{"compound": "Y3InO", "space_group": "Pm-3m", "method": "r2SCAN+rVV10", "V/N [Å3/atom]": 21.5}
{"compound": "Cs2ZnCdAs2", "space_group": "P-4m2, no. 115", "method": "r²SCAN", "V/N [Å3/atom]": 30.5}
{"compound": "HfZrIr2", "space_group": "Cmcm, no. 63", "method": "r²SCAN", "V/N [Å3/atom]": 18.1}
{"compound": "C4H6N6O5", "space_group": "P21, no. 4", "method": "r2SCAN+rVV10", "V/N [Å3/atom]": 9.4, "measured": "volume 10.02 Å³/atom (173 K, diffraction)"}
{"compound": "Mg2CuZn", "space_group": "Cmcm, no. 63", "method": "r²SCAN", "V/N [Å3/atom]": 16.6}
{"compound": "Sr2Ag3ZnGa4", "space_group": "P-4m2, no. 115", "method": "r²SCAN", "V/N [Å3/atom]": 21.5}
{"compound": "Mg2Fe2Ge2N", "space_group": "C2/m", "system": "+1.5% biaxial strain in the (010) plane", "method": "PBEsol", "V/N [Å3/atom]": 14.2}
{"compound": "In2Se", "space_group": "P63/mmc, no. 194", "system": "under 4 GPa", "method": "r²SCAN", "V/N [Å3/atom]": 25.3}
{"compound": "Zn6VO4(PO4)3", "space_group": "P1", "method": "r²SCAN", "V/N [Å3/atom]": 12.5}
{"compound": "La6C2SnSb", "space_group": "Fm-3m, no. 225", "method": "mBEEF", "V/N [Å3/atom]": 27.6}
{"compound": "Cs4GaAlBi4", "space_group": "Pnma", "method": "r²SCAN", "V/N [Å3/atom]": 46.2}
{"compound": "ZrTa5Si4", "space_group": "P4/m, no. 83", "method": "optPBE-vdW", "V/N [Å3/atom]": 16.4}